Computed values

| formula | space group | system | measured | theory | remark | result |
|---|---|---|---|---|---|---|
| Al8Rh2Si | C2/m, monoclinic | - | - | r²SCAN | - | imaginary part of the dielectric constant due to interband transitions at 3 eV 27; imaginary part of the dielectric constant due to interband transitions at 5 eV 9.4 |
| AuCaCuSi2 | I-4m2, tetragonal | - | - | r²SCAN | - | imaginary part of the dielectric constant due to interband transitions at 0.5 eV 18; imaginary part of the dielectric constant due to interband transitions at 0.75 eV 24; imaginary part of the dielectric constant due to interband transitions at 1 eV 22; imaginary part of the dielectric constant due to interband transitions at 1.25 eV 13; imaginary part of the dielectric constant due to interband transitions at 1.5 eV 11; imaginary part of the dielectric constant due to interband transitions at 2 eV 7.5 |
| C4N4NiZn | P42/mcm, tetragonal | p-type transport | - | r2SCAN+SOC | The holes are so heavy that they may hop rather than move in bands, which the calculation assumes | absolute Seebeck coefficient S(T = 600 K) at doping level N = 1e+18 cm⁻³ 810 μV/K; absolute Seebeck coefficient S(T = 600 K) at doping level N = 1e+19 cm⁻³ 611 μV/K; absolute Seebeck coefficient S(T = 600 K) at doping level N = 1e+20 cm⁻³ 412 μV/K; absolute Seebeck coefficient S(T = 600 K) at doping level N = 1e+21 cm⁻³ 207 μV/K |
| Cu2S4SnTl2 | Ibam, orthorhombic | - | - | HSE06+D3 | - | calculated E_g (direct) 1.69 eV |
| HfS2 | P21/m, monoclinic | - | - | r2SCAN+SOC | - | undoped electrical conductivity over relaxation time at 900 K 0.00095 ×10¹⁸ per Ω m s |
| CrH8Li6 | Fm-3m, cubic | - | - | r²SCAN | - | imaginary part of the dielectric constant due to interband transitions at 0.5 eV 13; imaginary part of the dielectric constant due to interband transitions at 0.75 eV 6.9; imaginary part of the dielectric constant due to interband transitions at 1 eV 2.6; imaginary part of the dielectric constant due to interband transitions at 1.25 eV 0.60; imaginary part of the dielectric constant due to interband transitions at 1.5 eV 0.35; imaginary part of the dielectric constant due to interband transitions at 2 eV 0.52 |
| Na2AgAs | Cmcm | - | - | r2SCAN+SOC | - | VB spin splitting 0.00 meV; coefficient α of the SOC-induced valence-band spin splitting 0.00 eV Å; SOC-induced conduction-band spin splitting 0.00 meV; CB spin-splitting coefficient α 0.00 eV Å |
| As2SeS2 | R-3m | - | - | r2SCAN+rVV10 | - | rigidity modulus 25.7 GPa; Young's modulus of elasticity 63.8 GPa; Poisson ratio (ν) 0.24; crystallographic density D_x 4.57 g/cc; bulk modulus −V(∂P/∂V) 34.0 GPa; A^U 2.0 |
| AlAs/GaAs0.75Sb0.25 on GaAs(001) | - | - | - | HSE06+SOC | - | conduction-band offset (second layer minus the first layer) -0.0489 eV; valence-band offset (first layer minus the second layer) -0.981 eV; calculated bandgap of the first layer 1.97 eV; calculated bandgap of the second layer 0.941 eV |
| Cl6LiTcTl | P-31c, trigonal | - | - | HSE06 | - | calculated band gap E_g 2.6 eV |
| Ba2O16Ti7 | R-3, rhombohedral | conduction electrons | - | r2SCAN+SOC | The electrons are so heavy that they may hop rather than move in bands, which the calculation assumes | absolute Seebeck coefficient S(T = 300 K) at doping level N = 1e+18 cm⁻³ -812 μV/K; absolute Seebeck coefficient S(T = 300 K) at doping level N = 1e+19 cm⁻³ -614 μV/K; absolute Seebeck coefficient S(T = 300 K) at doping level N = 1e+20 cm⁻³ -415 μV/K; absolute Seebeck coefficient S(T = 300 K) at doping level N = 1e+21 cm⁻³ -218 μV/K |
| AuCaCuLa | F-43m, cubic | - | - | r²SCAN | - | volume per atom 24 Å^3/atom |
| Al3BC3 | R-3m, rhombohedral | random solid solution | - | HSE06 | The cell didn't keep the structure that is given, since its atoms lie 0.30 Å (rms) from their sites, so its values are those of a distorted form | calculated band gap E_g 2.0 eV |
| BaMn2Sb2 | I4/mmm | - | - | LAK | in its own antiferromagnetic order | total magnetic moment per atom 0.0 μB per atom |
| NbS4V | Cmm2, orthorhombic | - | - | r2SCAN+rVV10 | - | electric field gradient (EFG) V_zz at niobium nuclei -9.51 ×10²¹ V/m²; EFG asymmetry parameter η at the Nb site 0.21; size of the Nb NMR quadrupolar coupling C_Q 73.6 MHz; max. NQR freq. (Nb) 12.2 MHz; electric field gradient (EFG) V_zz at vanadium nuclei -4.85 ×10²¹ V/m²; EFG asymmetry parameter η at the V site 0.61 |
| Cs4Pt3S5 | R-3c, rhombohedral | - | - | HSE06 | - | calculated band gap E_g 2.8 eV |
| CuGaSeTe | R3m, rhombohedral | for T = 300 K | - | r2SCAN+rVV10 | metallic, and in good metals electrons carry most of the heat; the lattice part leaves out scattering by electrons, so may be too high | lattice contribution to the thermal conductivity along a within one grain of size 100 nm 4.1 W/(m K); grain-interior phonon thermal conductivity parallel to b at 100 nm grain size 4.1 W/(m K); κ_L ∥ c (within one 100 nm grain) 3.5 W/(m K) |
| ScSn3 | Cmcm | - | - | r²SCAN | - | elastic stiffness constant C11 107 GPa; elastic stiffness constant C12 37.1 GPa; elastic stiffness constant C13 54.2 GPa; elastic stiffness constant C22 108 GPa; elastic stiffness constant C23 37.7 GPa; elastic stiffness constant C33 114 GPa |
| As2OSr4 | I4/mmm, tetragonal | native O interstitial (O_i), defect formation energy minimized over growth conditions | - | r2SCAN+rVV10 with HSE06 band edges | further charges may be stable | formation energy with the Fermi level at midgap 1.49 eV |
| Br2FLa2N | Ibam, orthorhombic | N vacancy defect (VN) | - | r2SCAN with HSE06 band edges | further charges may be stable | E_ZPL (electron capture, initial charge +3) 2.33 eV; relaxation energy for electron capture in charge state +3 0.85 eV; average phonon energy for electron capture in charge state +3 32 meV; lower bound on the HR factor for electron capture at charge +3 26.2; classical CC-diagram barrier to nonradiative electron trapping by a defect of charge +3 0.65 eV; PL peak position for radiative electron capture by the +3 charge state 1.48 eV |
| AsCdNa | Pnma, orthorhombic | - | - | r²SCAN | - | calculated E_g (direct) 0.09 eV |
| AlLiO8S2 | C2/m, monoclinic | - | - | HSE06 | - | calculated band gap E_g 7.9 eV |
| SrLaCoFeO6 | Cm | - | - | r2SCAN+U | - | nearest-neighbour Co–O distance 1.91 Å; nearest-neighbour Fe–O distance 1.95 Å; nearest-neighbour La–O distance 2.48 Å; nearest-neighbour Sr–O distance 2.53 Å |
| Cd2F9PdRb3 | P-3m1, trigonal | - | - | r²SCAN | - | CBM effective mass 3.80 m₀ |
| Ca2LaRhPt2Pb3 | Amm2 | - | - | r²SCAN | - | ⟨ε_2^inter⟩ (800–2500 nm) 28 |
| C30H32N6O2 | P-1, triclinic | - | - | r2SCAN+rVV10 | - | CBM effective mass 4.80 m₀ |
| PTeU | I4/mmm, tetragonal | - | saturation moment per atom 0.4567 μB (5 K, spontaneous moment from easy-axis magnetisation) | HSE06 | - | total magnetic moment per atom 0.7 μB per atom |
| La4Ni3Sb8 | P-4m2 | Bi substituting for Sb (site 3 of 4), 6.25% Bi | - | r²SCAN | - | a-axis length 4.433 Å; unit-cell parameter c 19.98 Å; average of the 2 shortest interatomic distances from the doping site 2.580 Å; change in average atomic volume 0.299 % |
| NaNi4O12P3 | Pnnm, orthorhombic | - | - | r2SCAN+U | - | effective density of states at the valence band edge at 300 K 1.7e+20 cm^-3; valence-band separation E_v1 − E_v2 within the VBM spin channel 0.00 eV; energy distance to the opposite-spin VBM 0.31 eV |
| AuCaSnSr | F-43m, cubic | 119Sn nuclear gamma resonance (NGR) spectrum | - | r²SCAN | - | isomer shift (IS) at the Sn site relative to CaSnO3 or SnO2 2.13 mm/s; QS(Sn) 0.00 mm/s |
| Bi2Se3 | C2/m, monoclinic | Ni-for-Bi substitution (NiBi), atomic position 4i: 0.02, 0, 0.29 | - | r2SCAN+rVV10 with HSE06 band edges | - | unpaired electron count at charge +1 0.00; unpaired electron count at charge 0 1; unpaired electron count at charge -1 2 |
| BiBrCdS2 | C2/m, monoclinic | Bi vacancy defect (VBi), defect formation energy minimized over growth conditions | - | r2SCAN with HSE06 band edges | - | formation energy (charge +3, Fermi level at VBM) -0.08 eV; formation energy (charge +2, Fermi level at VBM) 0.61 eV; formation energy (charge +1, Fermi level at VBM) 1.06 eV; formation energy (charge 0, Fermi level at VBM) 3.13 eV; formation energy (charge -1, Fermi level at VBM) 3.87 eV; formation energy (charge -2, Fermi level at VBM) 5.25 eV |